* Ca5(BO3)3F (space group Cm): AM05 calculated band-gap energy 4.40 eV
* GdScO3 (space group Pnma), -2% uniaxial strain along [001]: HSE06 calculated band-gap energy 6.23 eV
* Cd5Se4Te (space group I-4), (1 0 0) facet, thickness t = 14.6 Å: r2SCAN+D3(BJ) calculated band-gap energy 1.08 eV; vs observed: CdSe0.8Te0.2 (alloy, P63mc): band gap = 1.56 eV (film, optical absorption)
* SrMnGe3 (space group P63/mmc): r2SCAN calculated band-gap energy 0.00 eV
* ScHfNO2 (space group I2_12_12_1), under biaxial strain of +2% in the (001) plane, other dimensions fixed: HSE06 calculated band-gap energy 3.49 eV
* CsNO3 (space group R3m): HSE06 calculated band-gap energy 5.27 eV
* B2PSb (space group R3m), under biaxial strain of +1.5% in the (0001) plane: HSE06 calculated band-gap energy 1.08 eV
* Al2BP2As (space group P3m1), -1.5% biaxial strain in the (10-10) plane: HSE06 calculated band-gap energy 1.65 eV